Computed values

Crystal & Symmetry & Functional & Calculated band-gap energy [eV] & experiment \\
\hline
Ca2LuSbO6 & C2/m & LDA & 3.5 & - \\
Ca2PtH4 & Pmmn & HSE & 1.5 & - \\
Ag2GeS3 & No. 36 & HSE & 1.7 & band gap 1.98 eV (optical absorption edge) \\
Pt2SbSe3 & P-3m1 & HSE & 0.0 & - \\
Sr2Mn(BO3)2 & No. 12 & HSE & 4.8 & - \\
Ag2NiRhF8 & No. 10 & HSE & 0.2 & - \\
3R-AgNiO2 & R-3m & HSE & 0.1 & - \\
Bi2ZnB2O7 & Pba2 & HSE06+D3 & 3.7 & Bi2ZnB2O7 (phase not stated): band gap 3.03 eV \\
RhPd4Pt4 & No. 139 & r²SCAN & 0.0 & - \\
Ba2HgO2Cl2 & No. 12 & GGA-PBEsol & 3.5 & - \\
SrSO4 & No. 88 & HSE & 7.9 & - \\
ScNb2B6 & No. 191 & GGA-PBEsol & 0.0 & - \\